formula	symmetry	system	functional	remark	result	experiment
Th3P4-type Sb4U3	-	+2.4% equibiaxial strain in (111)	GGA-PBEsol	-	lattice constant a 9.036 Å; density 10.83 g/cm³; mean distance to the nearest neighbour 3.061 Å; shortest distance from U to its first shell of neighbours 3.058 Å; longest distance from U to its first shell of neighbours 3.220 Å; strain normal to the (111) plane -2.084 %	unstrained Sb4U3 (I-43d): a = 9.112 Å (diffraction)
magnesium cyanamide	R-3m, No. 166	-	r²SCAN	-	gap slope with pressure -17.5 meV/GPa; calculated gap slope with log volume 1.69 eV; calculated least direct gap slope with log volume -3.50 eV; hydrostatic bulk modulus 96.4 GPa	-
KH	Fm-3m	-	r²SCAN	without LO-TO splitting	highest zone-center phonon frequency 480 cm-1	-
Mg2MoO4	Fd-3m, No. 227	temperature: 300	r²SCAN	-	share of the heat-carrying phonons' scattering that is by four-phonon collisions at 300 K by the Boltzmann equation in r2SCAN 5.2 %; free path beyond which half of the heat is carried at 300 K by the Boltzmann equation in r2SCAN 51.3 nm; rise in the lattice thermal conductivity in r2SCAN at 300 K with one isotope of each element 2.9 %	-
AlRh2Ta	I4/mmm, No. 139	neutral Al_Rh defect, pure-element reservoirs, 32-atom supercell	HSE	doubtful: it includes the strain energy of another functional's geometry	formation energy 2.46 eV	-
C14H19NO5	P1	-	HSE	-	calculated band gap 4.62 eV	-
Mn2Pd9Rh	P4/mmm, No. 123	-	r²SCAN	-	states at the Fermi level 0.80 per eV per atom	-
Ni2IrPd	Pmmm	-	r²SCAN	-	plasma frequency 3.97 eV; rms Fermi velocity 2.88 ×10⁵ m/s; resistivity times mean free path 9.98 ×10⁻¹⁶ Ω m²; lowest plasma frequency 2.96 eV; highest plasma frequency 4.71 eV; resistivity times mean free path along best axis 7.71 ×10⁻¹⁶ Ω m²	-
alpha-barium hexafluorozirconate	-	conduction electrons	r2SCAN with spin–orbit coupling	The electrons are so heavy that they may hop rather than move in bands, which the calculation assumes	Seebeck coefficient at 900 K (doping 1e+18 per cm³) -824 μV/K; Seebeck coefficient at 900 K (doping 1e+19 per cm³) -625 μV/K; Seebeck coefficient at 900 K (doping 1e+20 per cm³) -427 μV/K; Seebeck coefficient at 900 K (doping 1e+21 per cm³) -229 μV/K	-
I-42d SiO2(001) on I-4 ZnAl2Se4(100)	-	-	r2SCAN+rVV10 with HSE06 band edges	-	valence offset (film less substrate) -2.67 eV; conduction offset (film less substrate) 1.93 eV	-
BeBrH	Cmc21, No. 36	-	r2SCAN+rVV10	-	mean electron effective mass 0.68 m_e	-
Cd4LiRh3	I4/mmm, No. 139	-	r²SCAN	-	states at the Fermi level 0.33 per eV per atom	-
IrRu3Zr4	Pmmm, No. 47	-	r²SCAN	-	formation energy -0.76 eV/atom	-
RbPbVBr6	C2	-	HSE	-	calculated least direct gap 2.15 eV; calculated band gap with spin-orbit coupling 2.11 eV	-
Ti2NbV2B6	Cmmm	-	r²SCAN	-	mean interband ε2 from 800 to 2500 nm 38	-
Mg2RuO4	P4122	-	HSE	-	calculated least direct gap 1.14 eV	-